{"formula": "UBe13 (Fm-3c, Z = 8)", "source": "measured", "volume of the unit cell [Å³]": 1080}
{"formula": "Zr9Ni2P4 (P4/mbm, Z = 2, 296 K, diffraction)", "source": "measured", "volume of the unit cell [Å³]": 532}
{"formula": "SiB4 (rhombohedral, R-3m, hexagonal axes, 45 atoms per cell)", "source": "measured", "volume of the unit cell [Å³]": 443}
{"formula": "ZrFe2 (C15, Fd-3m, Z = 8)", "source": "measured", "volume of the unit cell [Å³]": 352}
{"formula": "AlPO4 (orthorhombic alpha-cristobalite type, C2221, 24 atoms per cell, C2221 setting, powder XRD)", "source": "measured", "volume of the unit cell [Å³]": 353}
{"formula": "Zr4Rh2N (eta (filled Ti2Ni type), Fd-3m, Z = 16)", "source": "measured", "volume of the unit cell [Å³]": 1880}
{"formula": "Mo2Zr (MgCu2 type, Fd-3m, Z = 8, as-cast alloy)", "source": "measured", "volume of the unit cell [Å³]": 437}
{"formula": "NaF (rock salt, Fm-3m, 8 atoms per cell)", "source": "measured", "volume of the unit cell [Å³]": 99}
{"formula": "Pu2C3 (body-centred cubic, I-43d, 40 atoms per cell)", "source": "measured", "volume of the unit cell [Å³]": 536}
{"formula": "AuCN (hexagonal, P6mm, 3 atoms per cell)", "source": "measured", "volume of the unit cell [Å³]": 51}
{"formula": "SrH2I2O7 (C2/c, Z = 4, diffraction)", "source": "measured", "volume of the unit cell [Å³]": 665}
{"formula": "Gd6GaCo2 (Immm, Z = 4, diffraction)", "source": "measured", "volume of the unit cell [Å³]": 886}
{"formula": "Na2UF6 (β2, P321, Z = 1)", "source": "measured", "volume of the unit cell [Å³]": 114}
{"formula": "Cu2WSe4 (I-42m, 14 atoms per cell, powder XRD)", "source": "measured", "volume of the unit cell [Å³]": 330}
{"formula": "Pr2B5 (C2/c, Z = 8, diffraction)", "source": "measured", "volume of the unit cell [Å³]": 760}
{"formula": "Ba4LiGa5Se12 (P-421c, Z = 2, 93 K, diffraction)", "source": "measured", "volume of the unit cell [Å³]": 1200}
{"formula": "BaRu4As12 (filled skutterudite, Im-3, 34 atoms per cell)", "source": "measured", "volume of the unit cell [Å³]": 626}